Computed values

| Formula | Symmetry | Case | Method | Result | expt. |
|---|---|---|---|---|---|
| SrRhSi | P4/nmm | - | PBE | density 4.91 g/cm³; energy above competing phases -18 meV/atom; cohesive energy 4.74 eV/atom; states at Fermi level 0.48 per eV per atom | - |
| SiSn | P-6m2, hexagonal | - | r2SCAN+rVV10 | volume 26.9 Å³ per atom | - |
| hexagonal titanium diboride | - | biaxially strained by -1% in the (0001) plane | r2SCAN | lowest optical phonon at the zone centre (negative if imaginary) 527.1 cm⁻¹; resistivity from phonons at 300 K (in the basal plane) 5.582 μΩ cm; resistivity from phonons at 300 K (along c) 7.071 μΩ cm; electron-phonon coupling constant λ 0.110; electrons' mean free path at 300 K 40.74 nm | unstrained TiB2 (P6/mmm): resistivity 6.6 μΩ cm (single crystal, 298 K), resistivity 6.5 μΩ cm (single crystal, along c, 293 K) |
| Sr2CuO2Br2 | I4/mmm | (100) surface, 10.0 Å film | LDA | work function 4.00 eV | - |
| RbAuTe | Pmma, orthorhombic | - | HSE06 | calculated band gap 1.52 eV | - |
| YScGaN3 | P3m1, trigonal | - | PBEsol | elastic constant C33 378.7 GPa; elastic constant C44 79.81 GPa; Poisson's ratio (Hill average) 0.318; longitudinal speed of sound in a polycrystal 7.193 km/s; transverse speed of sound in a polycrystal 3.718 km/s; elastic Debye temperature 547.7 K | - |
| h-YMO | P6_3cm, hexagonal | double counting: following, kelvin: 600 | PBEsol+DMFT at 600 K | magnetic ions' share of the states at the poorer edge of the gap by DMFT, taken as 0 if there is no gap or a wide band sets it 65 % | - |
| CuZn3Te3Br | R3m, rhombohedral | - | r2SCAN+rVV10 | volume 27.1 Å³ per atom | - |
| KInS2 | R-3m, rhombohedral | temperature: 300 | r2SCAN | lattice thermal conductivity in its best direction at 300 K by the Boltzmann equation in r2SCAN 3.07 W/(m K); lattice thermal conductivity in r2SCAN at 300 K in the worst direction 2.11 W/(m K); ratio of the lattice thermal conductivity in r2SCAN at 300 K in the best direction to that in the worst 1.5; mean lattice thermal conductivity with one isotope of each element at 300 K by the Boltzmann equation in r2SCAN 2.76 W/(m K); mean width of the phonons, as a share of their frequency, at 300 K by the Boltzmann equation in r2SCAN 3.9 %; free path beyond which half of the heat is carried at 300 K by the Boltzmann equation in r2SCAN 13.0 nm | - |
| tin(IV) selenide | - | free-standing 2D crystal, two stacked monolayers, same orientation, selenium above deeper-lying selenium | HSE06@PBE | calculated smallest direct gap 1.547 eV | - |
| K4TiSe4 | Pnma, orthorhombic | - | an independent-particle absorption spectrum (r2SCAN+rVV10, shifted to HSE06's gap) | birefringence at 589 nm 0.024; refractive index at 589 nm 2.18; calculated height of the onset of absorption above the band gap 0.10 eV | - |
| KYF2I2 | R3m, rhombohedral | free-standing 2D crystal, 2-layer | PBE+D3(BJ) | cleavage energy 0.80 J/m² | - |
| LuIn3 | Pm-3m, cubic | - | WC | density of states within about 0.2 eV of the Fermi level 0.419 states/eV per atom | - |
| stishovite (silicon dioxide) | P4_2/mnm, tetragonal | (100) slab | band alignment in G0W0 (on r2SCAN's bands) | surface ionisation energy by G0W0 10.73 eV; surface electron affinity by G0W0 at the most stable face 1.50 eV | SiO2 (amorphous): surface ionisation energy 9.4 eV; SiO2 (phase not stated): surface electron affinity 0.9 eV |
| LiMnCrO3 | C2, monoclinic | - | PBEsol+U | strongest infrared line 441 cm⁻¹; strength of the strongest infrared line 760 km/mol per formula unit; strength per volume of all the infrared lines 72.38 km/mol per Å³; share of the strongest infrared line in the strength of all 18 %; highest vibration at Γ, without the longitudinal shift 548 cm⁻¹ | - |
| KMg4BiSb2 | R-3m, rhombohedral | - | r2SCAN+rVV10 | density 3.99 g/cm³; energy above competing phases 6 meV/atom; cohesive energy 2.58 eV/atom | - |
| A15 V3Sb | Pm-3n, cubic | - | MACE-MPA-0 (machine-learned potential) | volume 15.1 Å³ per atom | volume 14.71 Å³/atom (diffraction) |
| Sr2P2O7 | Pnma | - | r2SCAN | density 3.65 g/cm³; energy above competing phases -23 meV/atom; cohesive energy 5.77 eV/atom | Sr2P2O7 (α, Pna21): density 3.65 g/cm³ (X-ray) |
| TlBiZr2Cl4 | P-6m2, hexagonal | - | r2SCAN+rVV10 | density 6.09 g/cm³; energy above competing phases 162 meV/atom; cohesive energy 4.14 eV/atom; states at Fermi level 0.34 per eV per atom | - |
| ZrNi4P2 | P4_2/mnm, tetragonal | - | r2SCAN | density 7.64 g/cm³; energy above competing phases -20 meV/atom; cohesive energy 5.29 eV/atom; states at Fermi level 0.82 per eV per atom | - |
| NiMoO3F | Cc, monoclinic | - | r2SCAN+U | volume 11.1 Å³ per atom | - |
| SrTh2O4(O2) | P6_3/mmc, hexagonal | - | r2SCAN | energy above competing phases 101 meV/atom | - |
| Pb5S4I2 | R-3m, rhombohedral | - | rev-vdW-DF2 | density 7.06 g/cm³ | - |
| mercuric telluride | F-43m, cubic | P = 6 GPa | SCAN | volume 30.6 Å³ per atom | HgTe (F-43m) at ambient pressure: volume 34.01 Å³/atom (diffraction) |